Calculated properties

formula & symmetry & case & functional & result & experiment \\
\hline
palladium(II) bromide (PdBr2) & #58 & - & r²SCAN & ρ 4.97 g/cm^3; E_hull (compound itself excluded from the hull) 24 meV atom⁻¹; E_coh per atom 2.66 eV per atom & PdBr2 (P21/c): density = 5.17 g/cm³ (289 K), cohesive energy = 2.47 eV per atom (heats of formation) \\
BaSi2 & P42/nmc & - & LAK & ΔE_f -0.3 eV per atom & BaSi2 (Pnma): formation enthalpy = -140 kJ/mol, or -0.484 eV/atom (powder, Knudsen effusion vapour pressures) \\
AgCuIn2Te2Se2 & #5 & (11-1) slab, top layer Se, then In, from the bulk band edges & r2SCAN+rVV10 & surface ionization potential 5.2 eV & - \\
Sc(Se2O6)(SeO3) & #9 & - & r²SCAN & calculated bandgap energy 0.0 eV & - \\
Ni2Ir2Pt & I4/mmm & - & r²SCAN & maximum local magnetic moment 0.75 Bohr magnetons; saturation magnetization 0.00 T; spin polarization ratio at the Fermi energy (absolute value) 0.00 %; lowest energy among non-FM spin configurations, referenced to FM -13.3 meV per magnetic atom & - \\
Ta3I7 & #64 & - & r2SCAN+rVV10 & m_h* (∥ a) 2.4 m_e; hole effective mass along b 3.4 m_e; hole mass parallel to the c-axis 8.8 m_e & - \\
ScAl7N8 & Cm & interstitial N & HSE06 & (-1/-3) CTL above the VBM 4.75 eV; (-1/-3) CTL below the CBM 0.63 eV & - \\
Ho5In3 & #140 & - & r²SCAN & L* value 76; CIELAB a* -2; color parameter b* 6; colour coordinate C* (CIELAB) 7 & - \\
zinc sulfide (ZnS) & #160 & (0001) in-plane biaxial strain of +1.5% & PBEsol & strain energy 4.178 meV atom⁻¹; average in-plane stress (σ_xx + σ_yy)/2 (tensile > 0) 2.280 GPa & - \\
C10H10I2CdN6O2 & P-1 & - & G0W0+BSE & binding energy E_b of the lowest-energy direct exciton 1.263 eV; refractive index at 589 nm including excitonic effects 1.866 & - \\
Ba2WO3F4 & #9 & point defect O_F, Wyckoff position 4a (0.19, 0.08, 0.89) & HSE06 & (+2/+1) CTL above the VBM 0.80 eV; (+2/+1) CTL below the CBM 4.49 eV; (+1/0) CTL above the VBM 1.98 eV; donor ionization energy (+1/0) 3.31 eV; acceptor ionization energy (0/-1) 2.09 eV; (0/-1) CTL below the CBM 3.20 eV & - \\
Sc3CoIn & P63/mmc & -2.4% uniaxial strain along [1-100] & PBEsol+DMFT & largest local d moment surviving at long times in the paramagnet 0.057 Bohr magnetons; largest instantaneous d-shell magnetic moment 1.366 Bohr magnetons; quasiparticle mass enhancement 1.023 & - \\
Y2FeRh2Ir2B4 & Fmmm & 193Ir Mössbauer spectrum & r²SCAN & δ_IS (Ir, rel. to Ir metal) 0.02 mm/s & - \\
TiZnAl2 & #123 & - & r²SCAN & stiffness coefficient c11 231 GPa; stiffness coefficient c12 65.8 GPa; stiffness coefficient c13 57.9 GPa; stiffness coefficient c33 226 GPa; stiffness coefficient c44 90.3 GPa; stiffness coefficient c66 101 GPa & - \\
PbAg2Se2 & #139 & - & PET-OMat-S (machine-learned potential) & B_0 53 GPa & - \\
Li2PaF6 & P-31m & - & r²SCAN & saturation magnetization 0.11 T & - \\